Computed values

Compound & Symmetry & Case & Functional & Electron-phonon resistivity at 300 K [μΩ cm] & experiment \\
\hline
SrPd2As2 & I4/mmm & - & DFT-r2SCAN & 30.0 & resistivity 20 μΩ cm (in the basal plane, 300 K, four-probe ac) \\
α-Pt2Si & - & (001)-plane biaxial strain: -1.5% & DFT-PBEsol & 4.1 & Pt2Si (I4/mmm): resistivity 35.2 μΩ cm (film, 295 K, four-point probe) \\